DFT results

When Pb(111) on ZrO2(111) (baddeleyite structure) is calculated with r2SCAN+rVV10, the equilibrium interface separation d<sub>eq</sub> is 2.62 Å.
We ran r²SCAN on BaRh<sub>3</sub>Cu<sub>2</sub> (P6/mmm, no. 191) and found that its elastic modulus c<sub>11</sub> is 185 GPa, its elastic modulus c<sub>12</sub> is 99.9 GPa, its elastic modulus c<sub>13</sub> is 92.5 GPa, its elastic modulus c<sub>33</sub> is 189 GPa and its elastic modulus c<sub>44</sub> is 59.6 GPa.
We ran GGA-PBEsol on Mg5CdZn4Sn2 (I4/mmm) (+1.6% biaxial strain in the (001) plane) and found that its lowest zone-center optical phonon frequency (negative if imaginary) is 28.29 cm⁻¹.
When MnVO<sub>4</sub> (Cmcm, no. 63) is calculated with r2SCAN+U shifted to the HSE06 gap, the calculated E<sub>onset</sub> − E<sub>g</sub> is 1.07 eV, the energy at which direct absorption first reaches 10 per micrometre is 3.65 eV, the α at 589 nm (direct transitions only) is 0.26 per μm and the ideal solar cell efficiency for a 0.5 μm thick absorber with direct absorption only is 9.6 %.
When HfFe<sub>5</sub> (F-43m, no. 216) ([110] axis strained uniaxially by +3.6%) is calculated with DFT-LDA, the mean density of states in a window of roughly ±0.2 eV centred on E<sub>F</sub> is 0.964 states/eV per atom, the spin polarization near the Fermi level is -23.53 % and the largest local spin magnetic moment μ<sub>spin</sub> is 2.774 μB.
We ran r²SCAN on Ti2W (I4/mmm) and found that its average atomic basin volume of titanium from Bader analysis is 12.2 Å³ and its average atomic basin volume of tungsten from Bader analysis is 25.5 Å³.
We ran r2SCAN+rVV10 on Ta<sub>3</sub>B<sub>2</sub>(111) [P4/mbm]/lanthanum fluoride selenide (10-12) [P6<sub>3</sub>/mmc], coincidence cell 2 (remark: this method failed a lab check: work of separation) and found that its ideal work of separation (W<sub>sep</sub>) is 1.90 J/m2.
We ran r²SCAN on orthorhombic Sr2Ge (Pnma) and found that its total magnetic moment per atom is 0.0 Bohr magnetons per atom.
We ran r²SCAN on Y<sub>2</sub>Ni<sub>3</sub>RhSi<sub>4</sub> (P-4m2, no. 115) and found that its mean Bader charge on yttrium atoms is 1.73 e, its mean Bader charge on nickel atoms is -0.84 e, its mean Bader charge on rhodium atoms is -1.22 e and its mean Bader charge on silicon atoms is 0.06 e.
We ran r2SCAN+SOC on holes in Ca4BiSbS (I4mm) (remark: The undoped crystal's own electrons and holes change the coefficient by 10 μV/K or more up to 10¹⁸ per cm³ at 900 K, and the second set's often at heavier doping and lower temperature too. Those values hang on the gap, and on giving electrons and holes the same relaxation time. r2SCAN usually makes a gap too narrow) and found that its maximum PF/τ at room temperature with a Seebeck coefficient of at least 100 μV/K in magnitude is 2.6 ×10¹⁰ W/(m K² s).
We ran r2SCAN shifted to the HSE06 gap on Ba<sub>3</sub>Sc<sub>2</sub>Ge<sub>4</sub>O<sub>14</sub> (C2, no. 5) and found that its n(0) is 1.81, its electronic dielectric constant is 3.27, its 589 nm refractive index is 1.83, its long-wavelength refractive-index anisotropy is 0.047, its double refraction for 589 nm light is 0.050 and its Abbe's number is 44.
We ran r2SCAN with HSE06 band edges on Si on N's site in Hf3N4 (C2/m) (site 4i at 0.15 0 0.34) (remark: further charges may be stable) and found that its (+2/+3) level relative to the valence band maximum is 1.78 eV, its (+2/+3) level's depth below the conduction band minimum is 0.10 eV, its (+1/+2) level relative to the valence band maximum is 1.79 eV, its (+1/+2) level's depth below the conduction band minimum is 0.10 eV and its (0/+1) level's depth below the conduction band minimum is 0.00 eV.
We ran r²SCAN on NaAuIn<sub>2</sub> (Cmcm, no. 63) and found that its optical reflectivity R at 450 nm is 60 %, its optical reflectivity R at 550 nm is 61 %, its optical reflectivity R at 633 nm is 63 % and its optical reflectivity R at 650 nm is 64 %.
When LaCu2 (P6/mmm) is calculated with r²SCAN, the shortest Cu–Cu bond length is 2.48 Å and the distance between the nearest lanthanum and copper atoms is 3.15 Å.
We ran HSE on LaMgPO (P4/nmm, no. 129) and found that its cell volume per atom is 19 A^3/atom.
We ran r²SCAN on Ca-doped Cu at 550 K and found that its segregation free energy at grain boundaries (ΔF<sub>seg</sub>) is -1.34 eV, its grain boundary segregation energy for the lowest-energy site is -1.51 eV and its volume change per dissolved impurity atom is 14.2 Å³.
We ran r²SCAN on CaNd<sub>3</sub>Te<sub>4</sub> (Cmmm, no. 65) and found that its width of the transparency window above the lowest plasmon is 0.00 eV, its width of the energy window where the principal components of Re ε differ in sign is 0.00 eV, its CIE 1976 a,b chroma is 18, its CIE L* is 39, its a* value is 10 and its colour coordinate b* is -15.
We ran HSE on MnCrAlB<sub>2</sub> (C2/m, no. 12) and found that its cell volume per atom is 9 A^3/atom.
We ran r²SCAN on a self-trapped electron polaron in B8 baria (remark: no self-trapped carrier was found) and found that its E<sub>trap</sub> is 0.00 eV.
When AgZnGaS<sub>3</sub> (Cm, no. 8) is calculated with HSE, the n-type Fermi surface complexity factor N<sub>v</sub>*K* from HSE06 is 1, the HSE06 electron effective mass along the lightest direction is 0.19 m_0, the largest principal electron effective mass (HSE06) is 0.24 m_0, the min[E<sub>CB2</sub>(k) − E<sub>CB1</sub>(k)] for k near the CBM (HSE06) is 1.63 eV, the assured electron complexity factor (HSE06) is 1 and the assured conduction-band density of states effective mass at the HSE06 level is 0.21 m_0.
In experiments on Ca5(BO3)3F (Cm), a = 8.129, b = 16.051, c = 3.539 Å (diffraction structure determination, on the paper's own axes). We ran r²SCAN on Ca<sub>5</sub>(BO<sub>3</sub>)<sub>3</sub>F (Cm, no. 8) and found that its cell parameter a is 8.124 Å, its b is 16.043 Å, its lattice parameter c is 3.532 Å and its angle between the a and c axes is 100.75 degrees.
We ran r²SCAN on MnIr<sub>3</sub> (Pmmn, no. 59) and found that its N(E<sub>F</sub>) is 1.02 per eV per atom.
We ran r²SCAN on AcGeF<sub>7</sub> (P2<sub>1</sub>/m, no. 11) and found that its ΔE<sub>hull</sub> is 0.0 meV per atom, its cohesive energy is 5.03 eV atom⁻¹, its density ρ is 5.25 g/cm^3 and its formation enthalpy with spin-orbit coupling is -3.520 eV atom⁻¹.
When RbYTe<sub>2</sub> (R-3m, no. 166) is calculated with PET-OMat-S (machine-learned potential) (remark: without LO-TO splitting), the highest Γ-point phonon frequency is 172 cm⁻¹.